Compound; Space group; System; expt.; Theory; Remark; Result
PtTeSe4; C2/m, no. 12; freestanding sheet, 1-layer-thick film; -; HSE06+BSE; -; ground-state direct-exciton binding energy 0.433 eV
Ag3Al; R-3m, no. 166; -; -; r²SCAN; -; "isotropically averaged Drude plasma energy 7.274 eV; Drude ħω_p (ab-plane component) 7.253 eV; free-carrier plasma energy in the c direction 7.316 eV; ⟨ρλ⟩ (orientational average) 10.91 10⁻¹⁶ Ω m²; basal-plane ρλ 10.32 10⁻¹⁶ Ω m²; product of resistivity and electron mean free path along the c direction 12.31 10⁻¹⁶ Ω m²"
Li4TaO5; I4/m, no. 87; -; -; r²SCAN; -; "volume-normalized absorption cross section of a small nanosphere in water (400–700 nm) 4.5 μm²/μm³; volume-normalized absorption cross section of a small nanosphere in water (700–1350 nm) 19 μm²/μm³"
Ag8InSn2; C2/m, no. 12; -; -; HSE03; -; N(E) within ~0.4 eV of E_F 0.273 states/eV per atom
HfSiC2; P63mc, no. 186; pressurized to 2.5 GPa; -; PBEsol; doubtful: two programs disagree under PBEsol; "lattice thermal conductivity (κ_xx + κ_yy + κ_zz)/3 at 300 K 26.33 W m⁻¹ K⁻¹; phonon thermal conductivity perpendicular to the c-axis at 300 K 33.16 W m⁻¹ K⁻¹; κ_L,c(300 K) 12.68 W m⁻¹ K⁻¹; κ_l,avg (300 K, no isotope scattering) 26.98 W m⁻¹ K⁻¹"
Sc3Pd2PtIn3; P-62m; -; -; r²SCAN; -; "stiffness coefficient c11 167 GPa; stiffness coefficient c12 103 GPa; stiffness coefficient c13 92.9 GPa; stiffness coefficient c33 109 GPa; stiffness coefficient c44 42.3 GPa"
Ga2TeSe2; Cc, no. 9; -; -; r²SCAN+rVV10; -; "E above hull 26 meV/atom; atomisation energy per atom 3.37 eV per atom; ρ 5.16 g/cc; spin-orbit-corrected formation energy per atom -0.570 eV per atom"
KF·4H2O; P21/c, no. 14; -; -; r²SCAN+rVV10 and r²SCAN; -; "band center of the strongest IR absorption 3465 cm-1; maximum IR mode intensity 1448 km/mol; IR intensity summed over all modes 9897 km/mol; largest ω_LO among the polar modes 3683 cm-1"
Ca4SiO6; R-3c, no. 167; -; -; Boltzmann equation in r²SCAN; -; "fractional contribution of intermode tunnelling to κ_ph at T = 300 K from the phonon Boltzmann equation in r2SCAN 11.98 %; highest-to-lowest directional ratio of lattice thermal conductivity κ_l at 300 K obtained by solving the BTE with r2SCAN force constants 1.36; smallest eigenvalue of the κ_L tensor at 300 K (r2SCAN-BTE) 5.53 W m⁻¹ K⁻¹; ⟨Γ/ω⟩ (phonon BTE, r2SCAN, 300 K) 1.88 %; directionally averaged lattice contribution to the thermal conductivity at 300 K (DFT, r2SCAN) 6.19 W m⁻¹ K⁻¹"
Ba2Pt; R-3m, no. 166; -; -; r²SCAN+rVV10; -; "shear modulus 6.6 GPa; E-modulus 17.2 GPa; lateral contraction ratio ν 0.32; ρ 5.86 g/cc; bulk modulus B 14.0 GPa; elastic anisotropy index Aᵁ 2.1"
Na5GeAs3; P21/c; -; -; r²SCAN; -; "shortest Ge–As distance 2.44 Å; shortest Na–As distance 2.92 Å"
MnPoI6; P-31m, no. 162; -; -; r²SCAN+U+rVV10; -; m_e* 0.63 mₑ
diamond-cubic Ge; Fd-3m; -; Debye temperature = 374 K (compiled low-temperature limit); r²SCAN; -; "frequency of the highest phonon mode 297 cm-1; average phonon frequency 191 cm-1; first-moment Debye temperature 366 K; width of the widest forbidden frequency range between phonon bands 0 cm-1; zero-point energy (ZPE) 35.5 meV/atom; isochoric specific heat capacity (298 K) 0.317 J g⁻¹ K⁻¹"
MnCuAu2; I4/mmm, no. 139; -; -; r²SCAN; -; "principal EFG component V_zz at the Mn site -0.32 ×10²¹ V/m²; Mn NQCC (absolute value) 2.58 MHz; highest zero-field quadrupole resonance frequency of the Mn nuclei 0.772 MHz; principal EFG component V_zz at the Cu site -0.83 ×10²¹ V/m²; EFG asymmetry parameter η at the Cu site 0.10"
MnTaSe4; P2/m, no. 10; -; -; r²SCAN+rVV10; -; "principal EFG component V_zz at the Mn site 2.20 ×10²¹ V/m²; EFG asymmetry parameter η at the Mn site 0.21; Mn NQCC (absolute value) 17.6 MHz; highest zero-field quadrupole resonance frequency of the Mn nuclei 5.23 MHz; principal EFG component V_zz at the Ta site 14.8 ×10²¹ V/m²; EFG asymmetry parameter η at the Ta site 0.54"
C4H10N3O5P; P-1; -; -; r²SCAN+rVV10; -; "shortest H–O distance 0.98 Å; shortest H–N distance 1.02 Å; shortest C–H distance 1.08 Å; shortest C–N distance 1.32 Å; shortest P–O distance 1.51 Å"